Calculated properties

1. Sc3MgS [Pm-3m]: DFT-r2SCAN interband ε2 (3 eV) 5.9, interband ε2 (5 eV) 6.7
2. AsAuGe [C2]: DFT-r2SCAN band edge's slope at 300 K (valence edge at a fixed lattice) 0.15 meV/K, band edge's zero point shift (valence edge at a fixed lattice) 16 meV, band edge's shift at 300 K (valence edge at a fixed lattice) 49 meV
3. B2BaGa2O7 [Cmcm], for T = 300 K: DFT-r2SCAN lattice thermal conductivity 3.9 W/(m K), isotopically pure lattice thermal conductivity 3.9 W/(m K), lattice thermal conductivity in 100 nm grains 2.9 W/(m K), lattice thermal diffusivity 1.8 mm²/s, isochoric heat capacity 2.21 MJ/(m³ K), heat capacity weighted anharmonic linewidth percent of frequency 2.4
4. Ge3N4O2Si [P1]: DFT-r2SCAN mean electron effective mass 0.37 m_e
5. As3GeMn4 [Pm-3m]: DFT-r2SCAN volume 17.6 Å³/atom
6. Fe3Ge2Sr [P63/mmc]: DFT-r2SCAN reflectance (450 nm) 41 %, reflectance (550 nm) 45 %, reflectance (633 nm) 55 %, reflectance (650 nm) 56 %
7. C6H6BrNO2 [P21/c]: r2SCAN+rVV10 distance to the next valence band 0.00 eV
8. Ba8O24Sb4Zr3 [Pm-3m]: DFT-r2SCAN net magnetic moment 0.00 μB/atom
9. Ga4Ir2Sc [R-3m]: DFT-r2SCAN field gradient Vzz (Sc) 0.31 ×10²¹ V/m², field gradient's asymmetry (Sc) 0.00, quadrupole coupling size (Sc) 1.63 MHz, highest NQR line (Sc) 0.349 MHz
10. Bi2BrO4Pr [P4/mmm]: DFT-HSE06 density 7.97 g/cm³, energy above competing phases -61 meV/atom
11. monoclinic CuO [C2/c]: optB86b-vdW calculated band gap 0.00 eV
12. Cu4Nb3O12W [Cm]: DFT-r2SCAN (remark: the magnetic order is undecided) net magnetic moment 0.05 μB/atom
13. (100) Mo4V3 surface [I4/mmm], thickness t = 6.1 Å: DFT-HSE06 density of states within about 0.2 eV of the Fermi level 0.794 states/eV per atom
14. MoO5Sr2 [P1]: DFT-HSE06 electronic permittivity 3.26, refractive index 1.81, birefringence 0.067, reflectance below the gap 0.083, electronic polarisability 13.5 Å³ per formula unit
15. In2SSe3Zn [P1], electrons as charge carriers: HSE06 with spin–orbit coupling highest power factor over relaxation time (300 K) 1.6 ×10¹⁰ W/(m K² s), highest power factor over relaxation time (600 K) 4.5 ×10¹⁰ W/(m K² s), highest power factor over relaxation time (900 K) 7.9 ×10¹⁰ W/(m K² s)
16. WRu3 [Pmm2]: DFT-r2SCAN bulk modulus 331 GPa
17. Co4CuNb [F-43m], neutral missing Cu atom (VCu), 24-atom supercell, referenced to the pure elements: PET-OMat-S (machine-learned potential) formation energy 1.87 eV
18. AlSr2Te5Y [Cmc21], Y antisite on the Sr site (YSr), position 4a, x/a = 0, y/b = 0.12, z/c = 0.36: DD-RSH-CAM (remark: further charges may be stable) transition level above valence band (+1/0) 1.97 eV, transition level below conduction band (+1/0) 0.03 eV
19. Ca2K3O6Pt [C2/m]: DFT-r2SCAN resistivity times mean free path along worst axis 117 ×10⁻¹⁶ Ω m², spin polarisation of current -100 %
20. tetragonal TlSe [I4/mcm], on the r2SCAN+rVV10 structure: CAM-B3LYP calculated least direct gap 3.44 eV; vs experiment: smallest direct gap = 0.99 eV (in the basal plane, polarised optical measurement)
21. Pt2S10Sn2Ta [C2/m], at the lattice parameters of TaSn2Pt2Se10: rev-vdW-DF2 calculated band gap 0.00 eV
22. BaAg2MgV2O8 [P-3], Ho on Ag's site: r2SCAN with HSE06 band edges (remark: further charges may be stable) zero phonon line (hole capture at charge +1) 3.21 eV, relaxation energy (hole capture at charge +1) 0.96 eV, mean phonon energy (hole capture at charge +1) 63 meV, classical barrier to nonradiative capture (hole capture at charge +1) 1.31 eV, emission peak if radiative (hole capture at charge +1) 2.25 eV, emission width at 300 K (hole capture at charge +1) 0.63 eV
23. NaTlNpCl5 [C2/c]: r2SCAN+rVV10 site moments (Np) 3.68 μB
24. LiSmP4O12 [C2/c]: DFT-r2SCAN bulk over shear modulus 1.61, longitudinal sound speed 5.62 km/s, transverse sound speed 3.27 km/s, mean sound speed 3.63 km/s, Debye temperature 465 K, minimum lattice thermal conductivity 1.3 W/(m K)
25. Mg8IrAg2 [C2/m]: DFT-r2SCAN interband ε2 (0.5 eV) 98, interband ε2 (0.75 eV) 65, interband ε2 (1 eV) 40, interband ε2 (1.25 eV) 26, interband ε2 (1.5 eV) 18, interband ε2 (2 eV) 16
26. InMgNiPd [F-43m]: DFT-r2SCAN states at the Fermi level 0.47 per eV per atom
27. BrFNa [I4/mmm]: DFT (LDA) hole mass (harmonic mean over directions) 1.159 m_e
28. LuSbO4 [Cmmm]: mBJ (remark: doubtful) hole mass (harmonic mean over directions) 2.213 m_e
29. Ba7O15Ta3 [P1]: DFT-r2SCAN electron mass (at 4° from a) 9.3 m_e
30. Al2Ga2Y [I4/mmm]: DFT-r2SCAN states at the Fermi level per eV per atom of its element (Y 4d) 0.72, states at the Fermi level per eV per atom of its element (Ga 4s) 0.088, states at the Fermi level per eV per atom of its element (Ga 4p) 0.34, states at the Fermi level per eV per atom of its element (Al 3p) 0.14
31. Be3O5Rb4 [C2/c]: DFT-r2SCAN mean Bader charge (Rb) 0.83 e, mean Bader charge (Be) 1.73 e, mean Bader charge (O) -1.70 e
32. Ca3SnBr8 [R-3m]: DFT-HSE06 calculated least direct gap 4.17 eV, calculated band gap with spin-orbit coupling 3.79 eV, calculated least direct gap with spin-orbit coupling 4.09 eV